Q: What does AM05 give for FeRuZrGe (No. 216) (remark: without LO-TO splitting)?
A: The highest zone-center phonon is 241 cm⁻¹.

Task: estimate the r2SCAN result for Cr2In2MnS6 (No. 12) (remark: without LO-TO splitting).
Answer: highest zone-center phonon 297 cm⁻¹

Task: estimate the r2SCAN result for MgBa2Te3O12 (No. 166) (remark: has imaginary modes; without LO-TO splitting).
Answer: highest zone-center phonon 814 cm⁻¹

Task: estimate the rev-vdW-DF2 result for PtN2O2 (No. 166) (remark: without LO-TO splitting).
Answer: highest zone-center phonon 2430 cm⁻¹

Task: estimate the PBEsol result for Y2SrO4 (No. 63) (remark: without LO-TO splitting).
Answer: highest zone-center phonon 592 cm⁻¹

Q: What does r2SCAN give for SnBa2 (No. 62) (remark: without LO-TO splitting)?
A: The highest zone-center phonon is 110 cm⁻¹.

Task: estimate the SevenNet-l3i5 (machine-learned potential) result for AlCdMg6 (No. 123) (remark: without LO-TO splitting).
Answer: highest zone-center phonon 219 cm⁻¹

Task: estimate the MACE-MPA-0 (machine-learned potential) result for CaMgAu2Si (I-4m2) (remark: without LO-TO splitting).
Answer: highest zone-center phonon 259 cm⁻¹

Measurements on KHF2 (I4/mcm) find a highest zone-centre phonon of 1450 cm⁻¹ (infrared absorption between 90 and 293 K).
Task: estimate the r2SCAN result for α-KHF2 (No. 140) (remark: without LO-TO splitting).
Answer: highest zone-center phonon 1369 cm⁻¹

Task: estimate the r2SCAN result for L12 Al3Ti (remark: without LO-TO splitting).
Answer: highest zone-center phonon 360 cm⁻¹

Task: estimate the r2SCAN+D3(BJ) result for AuYSTe (No. 166) (remark: without LO-TO splitting).
Answer: highest zone-center phonon 283 cm⁻¹

In experiments on MgGeO3 (C2/c), the highest zone-centre phonon is 859 cm⁻¹ (powder, micro-Raman spectroscopy).
Q: What does r2SCAN give for clinoenstatite-type MgGeO3 (remark: without LO-TO splitting)?
A: The highest zone-center phonon is 858 cm⁻¹.

Q: What does PET-OMAD-S (machine-learned potential) give for ordered In0.5Al0.5Sb (No. 160) (uniaxial [11-20] strain of +1.6%, laterally clamped) (remark: without LO-TO splitting)?
A: The highest zone-center phonon is 305 cm⁻¹.

When CrSi2 (P6222) is measured, the highest zone-centre phonon is 456 cm⁻¹ (the highest Raman-active mode, at 295 K, by Raman spectroscopy, on a single crystal).
Task: estimate the LDA result for C40 CrSi2 (remark: without LO-TO splitting).
Answer: highest zone-center phonon 489 cm⁻¹

Task: estimate the PET-OMat-S (machine-learned potential) result for La3Si2 (P4/mbm) (remark: without LO-TO splitting).
Answer: highest zone-center phonon 322 cm⁻¹

Task: estimate the PET-MAD-S 1.6 (machine-learned potential) result for In2Ba3O6 (No. 139) (sheared by +4.5% between the [110] and [001] axes) (remark: without LO-TO splitting).
Answer: highest zone-center phonon 584 cm⁻¹